Calculated properties

[r2SCAN] Ca3AuIn3Sn2 (space group P-62m): plasma frequency = 2.96 eV, RMS Fermi velocity = 6.77 ×10⁵ m/s, ρ·λ = 39.4 ×10⁻¹⁶ Ω m², lowest free-carrier plasma energy = 2.83 eV, largest intraband plasma frequency = 3.19 eV, resistivity–mean free path product along the best axis = 32.0 ×10⁻¹⁶ Ω m²
[r2SCAN] LiBiMo2O8 (space group I-4): distance to the convex hull = 9 meV/atom, cohesive energy = 5.18 eV per atom, D_calc = 5.81 g/cm3, formation energy with SOC = -1.976 eV per atom
[r2SCAN+rVV10] amorphous Ga43Sn42Zn9Al6 oxide (remark: a learned potential made the glass; this method failed its lab check; its conductivities tend to be low): κ_AF(100 K) = 0.437 W m⁻¹ K⁻¹, κ_AF(150 K) = 0.588 W m⁻¹ K⁻¹, κ_AF(200 K) = 0.692 W m⁻¹ K⁻¹, κ_AF(250 K) = 0.766 W m⁻¹ K⁻¹, κ_AF(400 K) = 0.885 W m⁻¹ K⁻¹, κ_AF(500 K) = 0.921 W m⁻¹ K⁻¹
[r2SCAN] MnPdPtO6 (space group P-31c): rigidity modulus = 119 GPa, elastic modulus = 303 GPa, Poisson's ratio = 0.28, D_calc = 8.36 g/cm3, bulk modulus B = 218 GPa, A_U = 1.1
[r2SCAN+rVV10] amorphous As27Ge27S26Se20 (remark: a learned potential made the glass): mean Born effective charge of arsenic = 0.39 e, mean Born effective charge of germanium = 2.22 e, mean Born effective charge of sulfur = -1.75 e, mean Born effective charge of selenium = -1.30 e
[r2SCAN+rVV10] V2MnCo3 (space group P-3m1): D_calc = 7.84 g/cm3, decomposition energy ΔE_d (compound minus competing phases) = 12 meV/atom, cohesive energy = 4.90 eV per atom, electronic DOS g(E_F) = 0.71 per eV per atom
[r2SCAN] CuInHfS3 (space group Cmcm): Cu-site V_zz = 0.34 ×10²¹ V/m², quadrupole asymmetry parameter for copper = 0.80, magnitude of e²qQ/h at the Cu site = 1.78 MHz, highest nuclear quadrupole resonance frequency of copper = 0.984 MHz, In-site V_zz = -2.28 ×10²¹ V/m², quadrupole asymmetry parameter for indium = 0.23
[PET-OMAD-S (machine-learned potential)] rock-salt strontium monoxide (space group Fm-3m), sheared by +1.2% between the [001] and [110] axes (remark: without LO-TO splitting): top zone-centre optical mode = 198 cm^-1 [experiment: unstrained SrO (Fm-3m): highest zone-centre phonon 227 cm⁻¹ (infrared dielectric response)]
[r2SCAN + SOC] MgZn3Te4 (space group I-42m), electrons as charge carriers: (PF/τ)_max (300 K) = 4.2 ×10¹⁰ W/(m K² s), (PF/τ)_max (600 K) = 17 ×10¹⁰ W/(m K² s), (PF/τ)_max (900 K) = 38 ×10¹⁰ W/(m K² s)
[r2SCAN+rVV10] Cs2Pb3HgBr8 (space group R3m): Cs 5p PDOS per atom integrated over occupied states = 6.0, occupied Cs 5p band center relative to the valence band maximum = -7.75 eV, Pb 6s PDOS per atom integrated over occupied states = 2.0, occupied Pb 6s band center relative to the valence band maximum = -6.72 eV, Pb 6p PDOS per atom integrated over occupied states = 1.4, Hg 5d PDOS per atom integrated over occupied states = 10
[r2SCAN] K2SnF4 (space group Fdd2): m_e* = 1.20 m₀
[r2SCAN+rVV10] fcc Co (100)/tetragonal W2B (001) interface: W_sep = 6.00 J m-2, minimum distance across the interface d_min = 2.15 angstrom, contact potential difference = -0.645 eV
[HSE06 + SOC] Sr3GeO (space group Imma), electrons: (PF/τ)_max (300 K) = 4.5 ×10¹⁰ W/(m K² s), (PF/τ)_max (600 K) = 12 ×10¹⁰ W/(m K² s), (PF/τ)_max (900 K) = 20 ×10¹⁰ W/(m K² s)
[r2SCAN+rVV10] non-crystalline Si0.54Al0.26B0.2O0.979N0.527 (remark: a learned potential made the glass): material density = 2.618 g/cm3, Young's modulus E = 121.977 GPa, mean coordination of the cations = 3.876, bond length averaged over all bonds = 1.683 angstrom, energy of formation ΔE_f = -2.197 eV per atom
[r2SCAN with HSE06 band edges] In2AsP (001)/TiGa3 interface (remark: this method failed its lab check): Schottky barrier to the conduction band = 0.13 eV, Schottky barrier to the valence band = 0.62 eV
[r2SCAN] NiAs-type baria (space group P63/mmc), +1% biaxial strain parallel to (10-10): V/N = 21 Å^3/atom
[r2SCAN] Ni4ZnSb (space group C2/m): rigidity modulus = 50.9 GPa, elastic modulus = 139 GPa, Poisson's ratio = 0.37, D_calc = 9.44 g/cm3, bulk modulus B = 175 GPa, A_U = 1.6
[HSEsol] Zn16Si16Sb31As (space group C2): net magnetic moment μ = 0.0 μB/atom
[r2SCAN+rVV10 with HSE06 band edges] cadmium monosulfide (CdS) (space group P63mc), Cd monovacancy, Wyckoff position 2b at (1/3, 2/3, 0.25), growth conditions that minimize the defect formation energy (remark: further charges may be stable): defect formation energy ΔH_D,q (q = +4, E_F = E_V) = 1.68 eV, defect formation energy ΔH_D,q (q = +3, E_F = E_V) = 1.60 eV, defect formation energy ΔH_D,q (q = +2, E_F = E_V) = 1.41 eV, defect formation energy ΔH_D,q (q = 0, E_F = E_V) = 2.65 eV, defect formation energy ΔH_D,q (q = -1, E_F = E_V) = 3.30 eV, defect formation energy ΔH_D,q (q = -2, E_F = E_V) = 4.53 eV
[PBEsol] Ga3AlAs4 (space group P3m1): lowest zone-centre optic mode frequency (negative when imaginary) = 47.99 cm^-1
[r2SCAN with the gap of HSE06, with independent particles] β-lithium orthoarsenate: maximum refractive index over all polarization directions at a wavelength of 1550 nm = 1.64
[r2SCAN] a-ZrO2 with a Nb3Pt overlayer (remark: a learned potential made the glass): work function Φ of the detached electrode = 3.988 eV, unrelaxed W_sep = 3.264 J m-2
[PET-OMat, harmonic, on a structure that the potential relaxed and DFT didn't] BaLa5Ir3 (space group Pnma): frequency of the softest zone-centre optic mode with a machine-learning interatomic potential (negative when imaginary) = 17 cm^-1, maximum phonon frequency at Γ from a machine-learned interatomic potential (no NAC) = 142 cm^-1, MLIP-predicted frequency of the softest cell-doubling mode (negative for an unstable mode) = 11 cm^-1, MLIP minimum phonon frequency ω_min (negative if imaginary, otherwise 0) = 0 cm^-1, highest phonon frequency from a machine-learned interatomic potential = 142 cm^-1, average phonon frequency from a machine-learning interatomic potential = 83 cm^-1
[r2SCAN+rVV10] Ba3Pt2Sb3 (space group Cmcm): ΔH_f = -1.1 eV per atom